Computed values

HSE run on Cs₂BaP₂O₆ [R3̄m] finished: calculated least direct gap = 6.45 eV, calculated band gap with spin-orbit coupling = 6.04 eV
HSE run on V₂O₅ [Pmmn] finished: calculated least direct gap = 4.07 eV, density = 3.12 g/cm³, energy above competing phases = -34 meV/atom [expt.: smallest direct gap = 2.3 eV (powder, diffuse reflectance), density = 3.36 g/cm³ (shcherbinaite, synthetic)]
HSE run on Rb₃Ta₂NCl₁₀ [I4/mmm] finished: calculated least direct gap = 3.91 eV, calculated band gap with spin-orbit coupling = 3.79 eV, calculated least direct gap with spin-orbit coupling = 3.82 eV
r²SCAN+U run on AgCoTeO6 [Cc] finished: calculated least direct gap = 0.51 eV, calculated band gap with spin-orbit coupling = 0.41 eV
HSE run on Pb₂Te₃ [C2/c] finished: calculated least direct gap = 0.84 eV
r²SCAN run on chalcopyrite ZnSiN₂ finished: calculated least direct gap = 3.91 eV
HSE run on RbBiSe₂ [R3̄m] finished: calculated least direct gap = 2.12 eV, calculated band gap with spin-orbit coupling = 1.15 eV, calculated least direct gap with spin-orbit coupling = 1.50 eV
HSE run on NaCaBiO₄ [Imma] finished: calculated least direct gap = 2.80 eV, calculated band gap with spin-orbit coupling = 2.66 eV, density = 5.13 g/cm³, energy above competing phases = 50 meV/atom
HSE run on Cu3Se2F2 [P21/c] finished: calculated least direct gap = 0.81 eV
GW (G₀W₀@r²SCAN) run on Ag₂ZnZr₂F₁₄ [C2/m] finished: calculated least direct gap = 2.96 eV, quasiparticle weight at valence top = 0.69, quasiparticle weight at conduction bottom = 0.66
HSE run on Na₂SrVCl₆ [R3] finished: calculated least direct gap = 4.44 eV
HSE run on 2H-YCuO₂ finished: calculated least direct gap = 4.06 eV
HSE run on C₉H₁₃N₃O₅ [P2₁] finished: calculated least direct gap = 5.69 eV, calculated band gap with spin-orbit coupling = 5.69 eV
rev-vdW-DF2 run on LiMoOCl₂F₃ [P1̄] finished: calculated least direct gap = 1.89 eV
QSGW run on Bi₃O₄Cl [C2/c], r²SCAN-relaxed geometry finished: calculated least direct gap = 5.10 eV
HSE run on Ba₅Ga₂Se₈ [Cmce] finished: calculated least direct gap = 2.86 eV, calculated band gap with spin-orbit coupling = 2.75 eV